DFT results

compound, space group, system, method, average volume per atom [Å3/atom], experiment
KNaTe5, "Cmcm, no. 63", -, r²SCAN+rVV10, 35, -
ordered Hg0.5Zn0.5I2, "P21/m, no. 11", -, vdW-DF-cx, 38, -
SiC (carborundum), "Cmmm, no. 65", -, GFN1-xTB (tight binding), 15, SiC (R3m): volume 10.34 Å³/atom (diffraction)
Ag2NiSn, "Pmm2, no. 25", +1.5% (001) biaxial strain, GGA-PBE, 17, -